{"formula": "CoPH4NO4 (P63, Z = 8, 291 K, diffraction)", "source": "experimental", "unit cell volume [Å³]": 868.4}
{"formula": "Rb6Si10O23 (Amm2, Z = 2, diffraction)", "source": "experimental", "unit cell volume [Å³]": 1227}
{"formula": "Lu2Fe17 (Th2Ni17 type, P63/mmc, 38 atoms per cell)", "source": "experimental", "unit cell volume [Å³]": 503.5}
{"formula": "YIn (Pm-3m, 2 atoms per cell, diffraction)", "source": "experimental", "unit cell volume [Å³]": 55.31}
{"formula": "BaLa2ZnO5 (I4/mcm, 36 atoms per cell, diffraction)", "source": "experimental", "unit cell volume [Å³]": 553.3}
{"formula": "YTe (NaCl type, Fm-3m, Z = 4, 298 K)", "source": "experimental", "unit cell volume [Å³]": 226.8}
{"formula": "Rb3Cu8Se6 (C2/m, 34 atoms per cell, diffraction)", "source": "experimental", "unit cell volume [Å³]": 732}
{"formula": "Rb2SeCl6 (Fm-3m, 36 atoms per cell, diffraction)", "source": "experimental", "unit cell volume [Å³]": 993.4}